Compound  Symmetry  System  Method  Remark  Result  measured
RhRuLa<sub>2</sub>Ge<sub>2</sub>  P-4m2, no. 115  -  DFT-PBEsol  -  lowest optical phonon at the zone centre (negative if imaginary) 91.23 cm⁻¹; resistivity from phonons at 300 K (in the basal plane) 67.72 μΩ cm; resistivity from phonons at 300 K (along c) 44.13 μΩ cm; electron-phonon coupling constant λ 0.436; electrons' mean free path at 300 K 4.993 nm  -
Mg6GeO8  Fm-3m  -4.5% biaxial strain in the (001) plane  DFT-r2SCAN  -  lowest optical phonon at the zone centre (negative if imaginary) 202.3 cm⁻¹; mean lattice thermal conductivity at 300 K 18.98 W/(m K); lattice thermal conductivity across the c axis at 300 K 21.40 W/(m K); lattice thermal conductivity along the c axis at 300 K 14.12 W/(m K); mean lattice thermal conductivity at 300 K with a single isotope of each element 19.62 W/(m K)  -
SiBr<sub>4</sub>  I-42m, no. 121  under 1 GPa pressure  DFT (LDA)  -  lowest optical phonon at the zone centre (negative if imaginary) 53.43 cm⁻¹  -
Mo<sub>2</sub>Ti<sub>2</sub>S<sub>5</sub>Se<sub>3</sub>  P3m1, no. 156  +1.12% [11-20]/[1-100] shear strain  r2SCAN+D3(BJ)  -  lowest optical phonon at the zone centre (negative if imaginary) 16.73 cm⁻¹  -
TiCu<sub>3</sub>LiTe<sub>4</sub>  P-43m, no. 215  -  WC  -  lowest optical phonon at the zone centre (negative if imaginary) 56.26 cm⁻¹  -
Li<sub>4</sub>Rb<sub>2</sub>KCsTe<sub>4</sub>  I4mm, no. 107  +0.75% (001) biaxial strain  DFT-PBEsol  -  lowest optical phonon at the zone centre (negative if imaginary) 53.13 cm⁻¹; mean electronic relative permittivity 4.658; long-wavelength refractive index (mean over directions) 2.158; birefringence (extraordinary less ordinary index) -0.090  -
Cu<sub>4</sub>CoCdO<sub>6</sub>  Pmm2, no. 25  -  SevenNet-l3i5 (machine-learned potential)  not the ground state  lowest optical phonon at the zone centre (negative if imaginary) 65.87 cm⁻¹  -
Cu3Au-type Pt<sub>3</sub>Ge  -  -  DFT-PBEsol  -  lowest optical phonon at the zone centre (negative if imaginary) 58.16 cm⁻¹  -
MoSc<sub>2</sub>S  R-3m, no. 166  -  MACE-MPA-0 (machine-learned potential)  -  lowest optical phonon at the zone centre (negative if imaginary) 37.29 cm⁻¹  -
3R-MoSe<sub>2</sub>  -  under uniaxial strain of -1.6% in the [0001] direction  rev-vdW-DF2  -  lowest optical phonon at the zone centre (negative if imaginary) 166.0 cm⁻¹; mean lattice thermal conductivity at 300 K 28.47 W/(m K); lattice thermal conductivity across the c axis at 300 K 40.61 W/(m K); lattice thermal conductivity along the c axis at 300 K 4.194 W/(m K); mean lattice thermal conductivity at 300 K with a single isotope of each element 31.09 W/(m K)  unstrained MoSe2 (P63/mmc): thermal conductivity 30 W/(m K) (in the basal plane, 295 K, frequency-domain magneto-optical Kerr effect), thermal conductivity 35 W/(m K) (in the basal plane, 295 K, time-domain thermoreflectance), thermal conductivity 2.5 W/(m K) (along c, 295 K, time-domain thermoreflectance)
CoCaSb<sub>2</sub>  P4/nmm, no. 129  -  SevenNet-0 (machine-learned potential)  -  lowest optical phonon at the zone centre (negative if imaginary) -44.31 cm⁻¹  -
GaRhRuGe  F-43m, no. 216  -  AM05  -  lowest optical phonon at the zone centre (negative if imaginary) 180.8 cm⁻¹  -
CuRhZrSc  F-43m, no. 216  (001) plane strained biaxially by +2.25%, remaining dimensions unchanged  PET-OMAD-S (machine-learned potential)  -  lowest optical phonon at the zone centre (negative if imaginary) 53.79 cm⁻¹  -
B<sub>2</sub>NP  P-4m2, no. 115  under 4 GPa pressure  DFT-PBEsol  -  lowest optical phonon at the zone centre (negative if imaginary) 399.4 cm⁻¹  -
GaNaAs  C2/m, no. 12  -  BEEF-vdW  doubtful: the pseudopotential, basis or grid may have caused an error  lowest optical phonon at the zone centre (negative if imaginary) 62.61 cm⁻¹  -
BaLuCuSe3  Cmcm  -  PBEsol0  -  lowest optical phonon at the zone centre (negative if imaginary) 47.92 cm⁻¹  -
ScGeSbTe<sub>4</sub>  R3m, no. 160  (0001) plane strained biaxially by +3%, remaining dimensions unchanged  r2SCAN+rVV10  -  lowest optical phonon at the zone centre (negative if imaginary) 28.60 cm⁻¹  -
CuSr<sub>2</sub>LiO<sub>4</sub>  P4/mmm, no. 123  -  SG4  -  lowest optical phonon at the zone centre (negative if imaginary) 109.6 cm⁻¹  -
Co2NiCu3Sn6  R-3  at 16 GPa  DFT-r2SCAN  -  lowest optical phonon at the zone centre (negative if imaginary) 81.99 cm⁻¹  -
Zn<sub>4</sub>BeS<sub>5</sub>  I-4m2, no. 119  -1.2% (001) biaxial strain  DFT-HSE06  -  lowest optical phonon at the zone centre (negative if imaginary) 71.73 cm⁻¹  -
cubic perovskite TaKO<sub>3</sub>  -  -  DFT-r2SCAN  doubtful: two programs disagree under PBEsol  lowest optical phonon at the zone centre (negative if imaginary) -26.74 cm⁻¹  -
HgBeS<sub>2</sub>  Cm, no. 8  +1.5% (001) biaxial strain  DFT-r2SCAN  -  lowest optical phonon at the zone centre (negative if imaginary) 24.01 cm⁻¹; mean electronic relative permittivity 6.676; long-wavelength refractive index (mean over directions) 2.584  -
ordered ZrS<sub>1.5</sub>Te<sub>0.5</sub>  P3m1, no. 156  +1% (0001) biaxial strain  rVV10  -  lowest optical phonon at the zone centre (negative if imaginary) 26.08 cm⁻¹  -
BiYLi<sub>2</sub>Te<sub>4</sub>  P2/m, no. 10  -  DFT-PBEsol  -  lowest optical phonon at the zone centre (negative if imaginary) 32.06 cm⁻¹; mean electronic relative permittivity 12.29; long-wavelength refractive index (mean over directions) 3.505  -
Al<sub>3</sub>In<sub>4</sub>As<sub>2</sub>Sb<sub>5</sub>  R3m, no. 160  under uniaxial strain of +2% in the [0001] direction  MACE-MPA-0 (machine-learned potential)  -  lowest optical phonon at the zone centre (negative if imaginary) 21.70 cm⁻¹  -
ordered Ge<sub>0.7</sub>Si<sub>0.3</sub>  R3m, no. 160  +1.6% (11-20) biaxial strain  DFT-PBEsol  -  lowest optical phonon at the zone centre (negative if imaginary) 50.47 cm⁻¹  -
ordered Hg<sub>0.4</sub>Mg<sub>0.6</sub>S  R3m, no. 160  -  DFT-PBEsol  -  lowest optical phonon at the zone centre (negative if imaginary) 21.08 cm⁻¹  -
Zr<sub>2</sub>Cu<sub>4</sub>Se<sub>3</sub>S<sub>3</sub>  Cm, no. 8  -4.5% (001) biaxial strain  DFT-PBEsol  -  lowest optical phonon at the zone centre (negative if imaginary) 50.14 cm⁻¹  -
Sr2Ag2SiGe  P4mm  -  DFT-PBEsol  -  lowest optical phonon at the zone centre (negative if imaginary) 69.14 cm⁻¹; resistivity from phonons at 300 K (in the basal plane) 27.75 μΩ cm; resistivity from phonons at 300 K (along c) 124.0 μΩ cm; electron-phonon coupling constant λ 0.377; electrons' mean free path at 300 K 5.168 nm  -
SnCuLu  P6<sub>3</sub>mc, no. 186  -  PET-MAD-S 1.6 (machine-learned potential)  -  lowest optical phonon at the zone centre (negative if imaginary) 87.29 cm⁻¹  -
Zr3HfCu2  P4/mmm  -  DFT-PBEsol  -  lowest optical phonon at the zone centre (negative if imaginary) 69.66 cm⁻¹  -
SrLaPd2Sb2  P-3m1  -  PET-OMat-S (machine-learned potential)  -  lowest optical phonon at the zone centre (negative if imaginary) 46.38 cm⁻¹  -